BaSn intermetallic [Cmcm] was studied in DFT (r2SCAN), where its atomic volume equals 39.9 Å³/atom. In experiments on BaSn (Cmcm), the volume is 38.53 Å³/atom (diffraction).